Simulation summary

## orthorhombic Sr2SiS4 (Ama2, No. 40)
r2SCAN+rVV10 results
energy above the ground-state hull: 26 meV/atom
energy of cohesion: 4.82 eV/atom
mass density: 3.17 g/cm3
measured: Sr2SiS4 (monoclinic, P21/m): density = 3.18 g/cm³ (direct density measurement)

## C18H9Cl3N6O3 (P-1)
r2SCAN+rVV10 results
energy above the ground-state hull: 356 meV/atom
energy of cohesion: 5.22 eV/atom
mass density: 1.67 g/cm3

## tetragonal ScKS4 (P4/nbm, No. 125)
r2SCAN results
energy above the ground-state hull: 51 meV/atom
energy of cohesion: 4.09 eV/atom
mass density: 2.75 g/cm3

## orthorhombic UNa3Se4 (Cmmm, No. 65)
r2SCAN+rVV10 results
energy above the ground-state hull: 27 meV/atom
energy of cohesion: 3.92 eV/atom
mass density: 5.13 g/cm3
heat of formation with spin-orbit effects included: -1.410 eV/atom

## Cs2KInBr6 (P21/c)
r2SCAN+rVV10 results
energy above the ground-state hull: 17 meV/atom
energy of cohesion: 3.06 eV/atom
mass density: 4.02 g/cm3

## scheelite EuLiF4
r2SCAN results
energy above the ground-state hull: 0.0 meV/atom
energy of cohesion: 4.94 eV/atom
mass density: 5.21 g/cm3

## monoclinic MoGd2Ba3O9 (C2/c, No. 15)
r2SCAN results
energy above the ground-state hull: 1 meV/atom
energy of cohesion: 6.15 eV/atom
mass density: 6.78 g/cm3

## rhombohedral V3PaO6 (R3, No. 146)
r2SCAN+U results
energy above the ground-state hull: 39 meV/atom
mass density: 6.80 g/cm3
heat of formation with spin-orbit effects included: -2.858 eV/atom

## triclinic Cu(C2SO4F3)2·4H2O (P-1, No. 2)
r2SCAN+U+rVV10 results
energy above the ground-state hull: 184 meV/atom
mass density: 2.36 g/cm3

## NaTlCd2Cl6 (C2/c)
r2SCAN+rVV10 results
energy above the ground-state hull: 94 meV/atom
energy of cohesion: 2.86 eV/atom
mass density: 3.87 g/cm3
heat of formation with spin-orbit effects included: -1.435 eV/atom

## MgMnSnO4 (Imma)
r2SCAN+U results
energy above the ground-state hull: 56 meV/atom
mass density: 5.11 g/cm3
heat of formation with spin-orbit effects included: -2.250 eV/atom

## monoclinic U2AgRb2S6 (C2/m, No. 12)
r2SCAN+rVV10 results
energy above the ground-state hull: 42 meV/atom
energy of cohesion: 4.67 eV/atom
mass density: 4.97 g/cm3
heat of formation with spin-orbit effects included: -1.478 eV/atom

## Mo2Si4O7(PO4)4 (P-1)
r2SCAN+U results
energy above the ground-state hull: 7 meV/atom
mass density: 2.89 g/cm3

## monoclinic Cu3O6S (P21, No. 4)
r2SCAN+U results
energy above the ground-state hull: 79 meV/atom
mass density: 4.76 g/cm3

## monoclinic CrNa2SbTe4 (P2/m, No. 10)
r2SCAN+rVV10 results
energy above the ground-state hull: 37 meV/atom
energy of cohesion: 2.96 eV/atom
mass density: 5.30 g/cm3
heat of formation with spin-orbit effects included: -0.597 eV/atom

## orthorhombic Bi2AlRb2Cs (Ibam, No. 72)
r2SCAN+rVV10 results
energy above the ground-state hull: 22 meV/atom
energy of cohesion: 2.33 eV/atom
mass density: 4.68 g/cm3
heat of formation with spin-orbit effects included: -0.436 eV/atom

## Cs2KEuF6 (P-1)
r2SCAN results
energy above the ground-state hull: 0.0 meV/atom
energy of cohesion: 4.35 eV/atom
mass density: 4.40 g/cm3

## triclinic Ti6O11 (P-1, No. 2)
r2SCAN+U results
energy above the ground-state hull: 15 meV/atom
mass density: 3.92 g/cm3

## trigonal Na2HfP2O8 (P-3, No. 147)
r2SCAN results
energy above the ground-state hull: 12 meV/atom
energy of cohesion: 5.70 eV/atom
mass density: 3.82 g/cm3
heat of formation with spin-orbit effects included: -2.780 eV/atom

## orthorhombic potassium barium hexanitrocuprate(II) (K2BaCu(NO2)6) (Fmmm, No. 69)
r2SCAN results
energy above the ground-state hull: 159 meV/atom
energy of cohesion: 4.04 eV/atom
mass density: 2.91 g/cm3
measured: density = 2.871 g/cm³ (orthorhombic, single crystal, measured density)

## monoclinic GdRb2CsF6 (C2/m, No. 12)
r2SCAN results
energy above the ground-state hull: 38 meV/atom
energy of cohesion: 4.64 eV/atom
mass density: 4.17 g/cm3

## orthorhombic RhPdAgO4 (Imma, No. 74)
r2SCAN results
energy above the ground-state hull: 43 meV/atom
energy of cohesion: 4.01 eV/atom
mass density: 7.35 g/cm3

## monoclinic YCl3·6H2O (P2/c, No. 13)
r2SCAN+rVV10 results
energy above the ground-state hull: 0.0 meV/atom
energy of cohesion: 3.85 eV/atom
mass density: 2.14 g/cm3

## tetragonal AlGaCu2S4 (I-42m, No. 121)
r2SCAN results
energy above the ground-state hull: 13 meV/atom
energy of cohesion: 4.08 eV/atom
mass density: 3.96 g/cm3

## KSr2GaO4 (Cmcm)
r2SCAN results
energy above the ground-state hull: 63 meV/atom
energy of cohesion: 4.78 eV/atom
mass density: 4.27 g/cm3

## orthorhombic magnesium formate dihydrate (C2H6MgO6) (Pbca, No. 61)
r2SCAN+rVV10 results
energy above the ground-state hull: 76 meV/atom
energy of cohesion: 4.54 eV/atom
mass density: 1.92 g/cm3

## trigonal Pu2ThO6 (P-3m1, No. 164)
r2SCAN+U results
energy above the ground-state hull: 10 meV/atom
mass density: 11 g/cm3

## rhombohedral FePm2LiO6 (R-3, No. 148)
r2SCAN+U results
remark: 4f levels left out
energy above the ground-state hull: 0.0 meV/atom
mass density: 6.90 g/cm3
non-4f contribution to the total magnetic moment: 0.00 μB per formula unit

## triclinic NaIBr3 (P-1, No. 2)
r2SCAN+rVV10 results
energy above the ground-state hull: 36 meV/atom
energy of cohesion: 2.12 eV/atom
mass density: 3.99 g/cm3
heat of formation with spin-orbit effects included: -0.715 eV/atom

## monoclinic Sn2Zn2KCs3 (Pm, No. 6)
r2SCAN results
energy above the ground-state hull: 9 meV/atom
energy of cohesion: 1.79 eV/atom
mass density: 3.99 g/cm3
heat of formation with spin-orbit effects included: -0.250 eV/atom

## LaCuOS (P4/nmm)
r2SCAN results
energy above the ground-state hull: 0.0 meV/atom
energy of cohesion: 5.67 eV/atom
mass density: 6.15 g/cm3
measured: density = 6.14 g/cm³ (measured density)

## hexagonal americium(III) chloride (AmCl3) (P63/m, No. 176)
r2SCAN results
energy above the ground-state hull: 0.0 meV/atom
energy of cohesion: 3.86 eV/atom
mass density: 5.73 g/cm3
heat of formation with spin-orbit effects included: -2.350 eV/atom
measured: density = 5.87 g/cm³ (hexagonal, 298 K), formation enthalpy = -978 kJ/mol (solution calorimetry)